DFT results

compound; symmetry; system; method; remark; theoretical VBM–CBM gap [eV]; experimental value
TiCr5; C2/m; -; DFT-HSE06; -; 0.00; -
Ge2 La2 Pt1; C2/m; -; DFT-HSE06; -; 0.00; -
As1 Ga3 In1 Sb3; R3m; ε_biax = -4.5% in the (0001) plane; r2SCAN+D3(BJ)+SOC; -; 0.00; -
Ge1 Mg2 O6 Sn1; Amm2; 2/2 superlattice; GW (G₀W₀@r2SCAN); -; 4.63; -
Al1 Au1 Sr2; R3m; lattice fixed to that of Sr2PdAl; HISS+SOC; -; 0.00; -
F7 O5 V4; P1; -; r2SCAN+U; -; 0.95; -
C24H32N10O10Zn; P-1; -; DFT-HSE06; -; 3.51; -
Mn2Fe7; P-3m1; -; DFT-HSE06; -; 0.00; -
I8 Na6 Sn1; Fm-3m; -; DFT-HSE06; -; 3.37; -
As3 Ga3 In1 N1; Pm; ε_biax = +1% in the (010) plane; DFT-PBEsol; -; 0.00; -
C1 Cl1 I1 N2 Sr2; Cm; -; DFT-HSE06; -; 5.24; -
lead hafnium oxide (PbHfO3); R3m; -; DFT-HSE06; -; 4.16; PbHfO3 (perovskite, Pbam): band gap = 3.4 eV (optical measurement)
Fe2As2O7·2H2O; P21/c; -; DFT-HSE06; -; 2.50; -
La5 Sb2 Te1; P4/mmm; -; DFT-r2SCAN; -; 0.00; -
K2Sn2S5; C2/c; on the r2SCAN+rVV10 structure; DFT-HSE06; -; 2.40; band gap = 2.36 eV (monoclinic)
dirhodium phosphide (Rh2P); Fm-3m; -; DFT-r2SCAN; -; 0.00; band gap = 0 eV (C1, a metal, no gap)
Ca2 Cd2 Mg2 Ni1 O7; R-3m; -; DFT-HSE06; -; 2.64; -
SrCdIn2Cl6; P4mm; -; r2SCAN+rVV10; -; 3.51; -
Cs2 Pb1 Si1; I4_1cd; -; DFT-r2SCAN; -; 0.95; -
Hg3 S6 Te2 Zn5; P3m1; ε_[0001] = +1%, uniaxial; DFT-r2SCAN; doubtful: the gap is so narrow that the bands may be crossed or inverted; 0.05; -
Mo2 N8 Re4 V3; P31m; -; DFT-r2SCAN; -; 0.00; -
neptunium(III) chloride (NpCl3); P6_3/m; +1.5% [0001] uniaxial strain, lateral dimensions fixed; DFT-HSE06; -; 3.19; -
Br8 Cs1 H2 Tc1; P-1; -; r2SCAN+rVV10; -; 0.17; -
Sc4TiO4; I4/m; on the lattice of Sc4TiN4; HISS; -; 0.00; -
As2 Pa1; P4/nmm; -; DFT-r2SCAN; -; 0.00; -
Ag1 As1 S1; Pnma; -; DFT-HSE06; -; 0.60; -
F1 Mo1 O4 Sc1; C2/m; (110) surface plane, 10.5 Å thick film; DFT (LDA); -; 3.65; -
Al1 Cr1 Fe1 Ti1; F-43m; -; DFT-HSE06; -; 1.33; -
Co1 Ni4; I4/m; -; DFT-PBEsol; -; 0.00; -
F6 Mg1 U1; Fm-3m; -; DFT-HSE06; -; 3.61; -
In4NSb3; R3m; -; GAM; -; 0.00; -
InGaTe; P21/m; -; r2SCAN+rVV10; -; 0.00; -